First-principles data

Task: estimate the r²SCAN+rVV10 result for Tl3Cr2ZrSe6 (C2/m).
Answer: Tl 6s PDOS at E$_{F}$ (states/eV/Tl atom) 0.025, Tl 6p PDOS at E$_{F}$ (states/eV/Tl atom) 0.31, Cr 3d PDOS at E$_{F}$ (states/eV/Cr atom) 0.36, Zr 4d PDOS at E$_{F}$ (states/eV/Zr atom) 0.15 and Se 4p PDOS at E$_{F}$ (states/eV/Se atom) 0.047

Q: What does r2SCAN meta-GGA give for tetragonal GaSb$_{2}$Ti$_{5}$ (I4/mcm)?
A: The frequency of the highest phonon mode is 341 cm-1, the phonon band center is 192 cm-1, the first-moment Debye temperature is 369 K, the largest phonon DOS gap is 0 cm-1, the zero-point vibrational energy (ZPVE) is 35.8 meV per atom and the specific heat at constant volume at 298 K is 0.334 J/(g K).

Q: What does r2SCAN meta-GGA give for tetragonal Co$_{2}$Ni$_{3}$ (I4/mmm)?
A: The E(lowest collinear) − E(spin spiral) is 0.0 meV per magnetic atom, the share of the cost of twisting the spins removed by exchange frustration is 0.00 %, the spin-spiral turn angle between the closest neighbors that turn, measured from collinear alignment is 0.00 ° and the spin-spiral rotation angle per unit length is 0 ° per nm.

Task: estimate the r²SCAN+rVV10 result for AgAlBr4 (P-42c).
Answer: density-of-states mass of conduction electrons 0.34 m_e, N$_{C}$ (300 K) 5e+18 per cm³, energy offset of the second conduction band from the first 1.49 eV, effective mass of holes 2.0 m_e, valence-band density-of-states effective mass 1.7 m_e and valence band effective density of states N$_{v}$ at 300 K 5.8e+19 per cm³

Q: What does r²SCAN+rVV10 give for a CaSnO$_{3}$(100) (Pnma)/La$_{2}$Zr$_{2}$O$_{7}$(110) (Fd$\bar{3}$m) stack?
A: The work of separation (WoS) is 1.20 J m-2, the shortest interfacial contact distance is 2.11 angstrom and the interfacial dipole is 0.91 eV.

Q: What does r²SCAN with HSE06 band edges give for magnesium on the calcium site in anhydrite (CaO$_{4}$S) (Cmcm) (at the chemical potential limit most favorable to the defect)?
A: The energy of formation for net charge 0 with the electron chemical potential at the VBM is 0.73 eV, the energy of formation for net charge -1 with the electron chemical potential at the VBM is 7.89 eV and the energy of formation for net charge -2 with the electron chemical potential at the VBM is 13.29 eV.

Task: estimate the DFT (PBEsol) result for orthorhombic Al$_{2}$Cu$_{2}$Zn (Pmmn) (remark: without LO-TO splitting).
Answer: highest-frequency Γ mode without LO–TO splitting 343 cm-1

Measurements on NaPt3O4 (Pm-3n) find a volume of 11.51 Å³/atom (diffraction).
Q: What does r2SCAN meta-GGA give for NaPt3O4 (Pm-3n)?
A: The volume per atom is 12 Å3/atom.